- C10H10CdCl4N2 (C2/c, Z = 4, 173 K, diffraction): volume of the unit cell (lab-measured) 1267 Å³
- La2Au5F21 (P41212, Z = 4, diffraction): volume of the unit cell (lab-measured) 1822 Å³
- SbO2 (Pna21, 24 atoms per cell, diffraction): volume of the unit cell (lab-measured) 307.5 Å³
- CaS (Fm-3m, 8 atoms per cell): volume of the unit cell (lab-measured) 184.9 Å³